Calculations on Li$_{2}$SiF$_{6}$ (lithium silicofluoride) (space group P$\bar{3}$1m) (on the lattice of Li2TiF6) with HSE06+BSE yield a binding energy of the lowest direct exciton of 2.463 eV, an energy of the lowest bright exciton of 8.506 eV and a refractive index at 589 nm with excitons of 1.455.
Calculations on BiMg30O32 (space group P4/mmm) with DFT-r2SCAN yield a bulk modulus of 157 GPa.
Calculations on CB electrons in ordered BiTe$_{0.5}$S$_{2.5}$ (space group Cmcm) with HSE06 with spin–orbit coupling yield a highest power factor over relaxation time (300 K) of 17 ×10¹⁰ W/(m K² s), a highest power factor over relaxation time (600 K) of 32 ×10¹⁰ W/(m K² s) and a highest power factor over relaxation time (900 K) of 48 ×10¹⁰ W/(m K² s).
Calculations on neutral V$_{Fr}$ (site 2 of 2) in Fr$_{3}$TeSe (space group P3) (30-atom cell, from the pure elements) with DFT-r2SCAN yield a formation energy of 2.60 eV.
With r²SCAN+rVV10 with HSE06 band edges, we obtain for a cubic SiC$_{2}$N$_{4}$(110)/monoclinic Y$_{2}$SiO$_{5}$(20$\bar{1}$) heterostructure a valence offset (film less substrate) of 0.137 eV and a conduction offset (film less substrate) of -0.860 eV.
Calculations on NaNi$_{2}$In$_{2}$ (space group C2/m) (on the lattice of SrNi2In2) with DFT-r2SCAN yield an elastic Debye temperature of 217.0 K.
With DFT-r2SCAN, we obtain for LaY$_{6}$Sc$_{2}$ (space group P$\bar{6}$2m) a net magnetic moment of 0.51 μB/atom.
Calculations on K$_{2}$InCl$_{4}$F (space group P4/mmm) with r²SCAN+rVV10 yield an electron density of states mass of 0.55 m_e, an effective density of conduction states at 300 K of 1e+19 per cm³, a distance to the next conduction band of 2.56 eV, a hole mass of 1.9 m_e, a hole density of states mass of 2.8 m_e and an effective density of valence states at 300 K of 1.2e+20 per cm³.
With DFT-HSE06, we obtain for the (Zr$_{Si}$–F$_{i}$) defect complex in alpha-quartz silicon(IV) oxide (space group P3$_{2}$21) (remark: Zr_Si–F_i can rearrange into a lower defect; shallow levels aren't counted) a lowest stable charge of -1 e.
Calculations on a cubic Au(110) contact to rhombohedral Bi$_{2}$Se$_{3}$(0001) with r²SCAN+rVV10 with HSE06 band edges (remark: this method failed a lab check: a barrier's change between two metals on one substrate) yield a hole barrier of 1.17 eV.
With DFT-r2SCAN, we obtain for the (001) surface of Sc$_{5}$WRu$_{6}$ (space group Cmmm) (terminated by 3 Ru over Sc$_{2}$W) a work function of 3.93 eV.
Calculations on Cs$_{2}$Pa$_{3}$IrO$_{12}$ (space group C2/m) with DFT-r2SCAN yield an energy above hull of 51 meV/atom, a cohesive energy of 6.14 eV/atom, a density of 6.37 g/cm³ and a formation energy with spin-orbit coupling of -2.733 eV/atom.
Calculations on K2SCl4I2 (space group I4/mmm) with DFT (LDA) yield a hole mass (harmonic mean over directions) of 0.784 m_e.
Calculations on CsSrPuBr$_{6}$ (space group P$\bar{3}$1c) with r²SCAN+U yield a site moments (Pu) of 4.81 μB.
With DFT-HSE06, we obtain for gallium hopping between interstitial positions in corundum aluminium oxide (charge state +3) (remark: this method missed its lab check) a migration barrier (in all three dimensions) of 2.67 eV.
Calculations on the (001) surface of In$_{2}$O$_{3}$ (indium sesquioxide) (space group Pbca) (terminated by O over In and O, from the bulk band edges) with DFT-HSE06 yield a surface electron affinity of 4.51 eV. In the lab, In2O3 (Ia-3) shows a surface electron affinity of 4.5 eV.
With r²SCAN+rVV10, we obtain for FeMo$_{2}$O$_{8}$(O$_{2}$) (space group P$\bar{1}$) a bulk modulus of 30 GPa.
Calculations on CeNbO$_{4}$ (cerium orthoniobate) (space group C2/c) with r²SCAN+U and HSE06 yield an electronic permittivity of 4.33, an ionic permittivity of 23.4, a refractive index of 2.08, a birefringence of 0.111, a reflectance below the gap of 0.123 and an electronic polarisability of 10.3 Å³ per formula unit. Measurements on it find an electronic permittivity of 4.38 (polycrystal, oscillator fit to infrared reflectivity).
Calculations on I41md NbP(001) on Fd-3m Si(100), fit 3 with r²SCAN+rVV10 yield a shortest distance across of 2.42 Å.
Calculations on RbKZn$_{2}$BiAs (space group P3m1) with r²SCAN+rVV10 yield an electrons per atom (filled shells, As 4p) of 4.6 and a band centre from the Fermi level (filled shells, As 4p) of -2.43 eV.
With DFT-r2SCAN, we obtain for Y$_{3}$Cu$_{3}$Sb$_{4}$ (space group I$\bar{4}$3d) a bulk modulus of 82 GPa.
Calculations on Ca$_{2}$Pt$_{2}$ZnAl (space group Ibam) with DFT-r2SCAN yield an interband ε2 (0.5 eV) of 44, an interband ε2 (0.75 eV) of 37, an interband ε2 (1 eV) of 23, an interband ε2 (1.25 eV) of 23, an interband ε2 (1.5 eV) of 24 and an interband ε2 (2 eV) of 19.
With r²SCAN+rVV10 with HSE06 band edges, we obtain for Cl$_{O}$ in C$_{4}$H$_{4}$CaO$_{6}$ (anhydrous calcium tartrate) (space group C2/c) (site 8f at 0.1 0.46 0.8, in equilibrium with the phases into which the crystal would decompose) a formation energy with Fermi level in mid gap of 2.42 eV.
With r²SCAN+rVV10, we obtain for the orthorhombic Sr$_{2}$SnS$_{4}$(100)/rhombohedral CaCN$_{2}$(01$\bar{1}$2) interface a work of separation of 0.52 J/m², a shortest distance across of 2.60 Å and an interface dipole of -0.20 eV.